First-principles data

Calculations on C2H4ONF (P-1) with r²SCAN+rVV10 yield a volume of 8.5 Å³ per atom. As measured, C2H4ONF (P-1) has a volume of 9.67 Å³/atom (diffraction).
Calculations on InZnRhNi (Pmmm) with DFT-r2SCAN yield a unscreened plasma energy of free electrons of 4.69 eV, a least unscreened plasma energy over polarisations of 4.06 eV, a lowest plasmon of 12.89 eV, a plasmonic quality −ε1/ε2 at 633 nm of 0.26, a sunlight absorbed by an opaque piece of 40 % and a daylight through a 10 nm film of 31 %.